With HSE06, we obtain for HfTaNbWSi2 in Ama2 a calculated band gap of 0.0 eV.
As measured, unstrained CdSnP2 (I-42d) has a band gap of 1.17 eV. Calculations on cadmium tin phosphide chalcopyrite (strained +2.25% in shear between [001] and [100]) with DD-RSH-CAM yield a calculated band gap of 1.1 eV.
Calculations on Cu2SnBr6 in R-3 (at 4 GPa) with DD-RSH-CAM yield a calculated band gap of 2.7 eV.
With LAK, we obtain for Rb3CuI2 in Immm (on the lattice of Rb3AuI2) a calculated band gap of 2.5 eV.
With r2SCAN+U, we obtain for WTeO6 in P21/c a calculated band gap of 1.9 eV.
Calculations on MgHgGe2P4 in I-4 with r2SCANh yield a calculated band gap of 1.9 eV.
Calculations on silver hexachlororhenate (Ag2ReCl6) in R-3 with HSE06 yield a calculated band gap of 2.5 eV.
As measured, SiP (Cmc21) has a band gap of 1.71 eV. With r2SCAN0, we obtain for orthorhombic silicon phosphide in Cmc21 (structure relaxed with r2SCAN+rVV10) a calculated band gap of 2.7 eV.
When unstrained Ga2O3 (α, corundum, R-3c) is measured, the band gap is 5.1 eV. Calculations on α-gallium oxide (+3% (10-10) biaxial strain) with MS1 yield a calculated band gap of 2.6 eV.
With PBEsol, we obtain for the (11-20) surface of Sc4PtNi2Au in R-3m (11.4 Å film) a calculated band gap of 0.0 eV.
Calculations on NaGaSn2F8 in P-1 with HSE06 yield a calculated band gap of 4.2 eV.
With TASK, we obtain for RbY2InS4 in P-6m2 (-2% (11-20) biaxial strain) a calculated band gap of 2.5 eV.